Simulation summary

1. La₂Rh₄SnGe₃ (space group P-4m2): DFT-r2SCAN volume 19 Å^3/atom
2. TiCu2Al (space group P4/mmm): HSE12 volume 14 Å^3/atom; vs experimental value: TiCu2Al (Fm-3m): volume 13.66 Å³/atom (diffraction)
3. barium disulfide (space group I4/mcm), +1.5% biaxial strain in the (001) plane, other dimensions held: DFT-HSE06 calculated minimum direct energy gap 2.722 eV
4. ScZrFeRh (space group P4mm): DFT-r2SCAN bare intraband plasma frequency ħω_p 3.43 eV, lowest plasmon energy 12.61 eV, solar energy absorption of an opaque layer 44 %, visible light transmission (VLT) through a 10 nm film 24 %, mean interband ε″ (800–2500 nm) 38
5. K₃V₃O₈ (space group P-3m1): r²SCAN+U Curie–Weiss θ -26 K
6. CaSc2S3 (space group P-3m1): DFT-r2SCAN absolute value of eQV_zz/h at the scandium nucleus 0.758 MHz, Sc NQR frequency ν_NQR (highest line) 0.162 MHz
7. Sc₄Al₃Si (space group Pmm2): DFT-r2SCAN real part of the dielectric function at 633 nm 0.29, absorptive part ε2 of the complex permittivity for 633 nm light 13
8. FeAlSi₂ (space group Cmcm): DFT-r2SCAN ΔHf -0.2 eV atom⁻¹